DFT results

[r2SCAN+U] VO2 [C2/c]: modulus of rigidity = 58.4 GPa, Young's modulus (Y) = 147 GPa, Poisson coefficient = 0.26, mass per unit volume = 3.85 g/cm3, hydrostatic bulk modulus = 95.7 GPa, universal elastic anisotropy index = 0.39; vs expt.: VO2 (P21/c): density 4.65 g/cm³; VO2 (monoclinic M1, P21/c): bulk modulus 213 GPa (300 K, high-pressure powder XRD)
[r2SCAN with HSE06 band edges] ZnBe3Te4 [P-43m, #215], substitutional Tb impurity at the Zn site: ZPL energy for hole capture by the 0 charge state = 1.78 eV, reorganization energy for hole capture by the q = 0 defect = 0.19 eV, mean phonon energy of the q → q + 1 hole-capture transition with q = 0 = 42 meV, E_em (radiative h⁺ capture, initial charge 0) = 1.59 eV, free-to-bound emission linewidth at 300 K (hole capture in charge state 0) = 0.26 eV
[HSE] MgPH [C2, #5]: calculated band-gap energy = 2.85 eV
[vdW-DF-cx] SrV2PdSe8 [P-3, #147]: lowest q = 0 optical phonon frequency ν_opt (minus sign if imaginary) = 33.56 cm-1
[r²SCAN] TiTaNbC3 [P-3m1]: cell parameter a = 3.133 Å, cell parameter along the c axis = 15.32 Å, mass per unit volume = 9.123 g/cm3, mean nearest-neighbour (NN) spacing = 2.204 Å
[r2SCAN+rVV10] TlBi2Cl7 [P-1, #2], (1 0 0)-oriented surface, Cl termination above Tl and Cl, from the bulk band edges: surface electron affinity (EA) = 3.48 eV
[r2SCAN+rVV10] Amm2 BaTiO3(100) on Pnma CaSnO3(010): work of separation W_sep = 2.68 J m-2, shortest nearest-neighbor distance across the interface = 1.95 Å
[LDA] alpha-TiCl3 [R-3, #148]: volume per atom = 20.5 Å^3/atom; vs expt.: volume 24.04 Å³/atom (diffraction)